| crystal | space group | case | theory | remark | volume [Å³ per atom] | experimental value |
|---|---|---|---|---|---|---|
| intermetallic La$_{2}$Rh | R-3m, rhombohedral | - | DFT (r2SCAN) | - | 32.2 | - |
| powellite (CaMoO$_{4}$) | - | - | DFT (r2SCAN) | - | 13.0 | volume 12.98 Å³/atom (diffraction) |
| As$_{3}$Au$_{4}$Ba$_{2}$Ca$_{2}$P | Cm, monoclinic | - | hybrid DFT (HSE06) | - | 24.4 | - |
| Ni4B3 | C2/c | - | DFT (r2SCAN) | - | 8.3 | volume 8.52 Å³/atom (diffraction) |
| Y$_{2}$N (yttrium nitride) | R-3m, rhombohedral | - | DFT-PBEsol | - | 20.3 | - |
| intermetallic TaPt$_{6}$Ga | P4/mmm, tetragonal | - | DFT-PBEsol | - | 15.1 | - |
| intermetallic MgZrCo$_{2}$ | Fm-3m, cubic | +3% equibiaxial strain in (110) | DFT-PBEsol | - | 14.6 | - |
| HfV4Mo3 | P4/mmm | - | SCAN | - | 14.9 | - |
| intermetallic MgPd$_{14}$Sn | P4/mmm, tetragonal | - | DFT (r2SCAN) | - | 15.2 | - |
| NaCaAlH$_{6}$ (sodium calcium aluminum hydride) | F-43m, cubic | - | DFT (r2SCAN) | - | 10.1 | - |
| AlTiSe$_{3}$ (aluminum titanium selenide) | P2$_{1}$/m, monoclinic | - | r²SCAN+rVV10 | - | 21.8 | - |
| AsI$_{2}$Mg$_{4}$P | P2/m, monoclinic | - | DFT (r2SCAN) | - | 24.4 | - |
| Pb3SnS4 | P4/mmm | Pm-3m order | MACE-MPA-0 (machine-learned potential) | - | 26.7 | - |
| RhPdCuAl | F-43m | +1% biaxial strain in the (111) plane | DFT (r2SCAN) | - | 13.4 | - |
| CsMgCrF$_{6}$ (cesium magnesium chromium fluoride) | P312, trigonal | - | r²SCAN+U | - | 17.3 | - |
| Ge$_{2}$MgO$_{5}$ | Cmcm, orthorhombic | - | TM | doubtful: the cell isn't fully relaxed | 10.7 | - |
| GaITe | Pbca, orthorhombic | - | DFT (r2SCAN) | - | 37.3 | - |
| intermetallic TiSn | P6$_{3}$/mmc, hexagonal | - | LAK | - | 23.2 | - |
| RbAgS (rubidium silver sulfide) | P6$_{3}$/mmc, hexagonal | - | DFT (r2SCAN) | - | 27.0 | - |
| BaFLiSe | P4/nmm, tetragonal | - | DFT-PBEsol | - | 20.8 | - |
| intermetallic MnFe$_{2}$Co | I4/mmm, tetragonal | - | hybrid DFT (HSE06) | doubtful: it relaxed to a cell whose proportions differ from the given one's by over 8% | 13.3 | - |
| cubic SZn | - | - | DFT (r2SCAN) | - | 19.5 | volume 19.78 Å³/atom (diffraction) |
| hexagonal diamond Si | - | - | GFN1-xTB (tight binding) | - | 22.0 | Si (Fd-3m): volume 20.02 Å³/atom (diffraction) |
| Ag$_{3}$Cu$_{2}$Se$_{4}$ (silver copper selenide) | P-1, triclinic | - | DFT (r2SCAN) | - | 21.9 | - |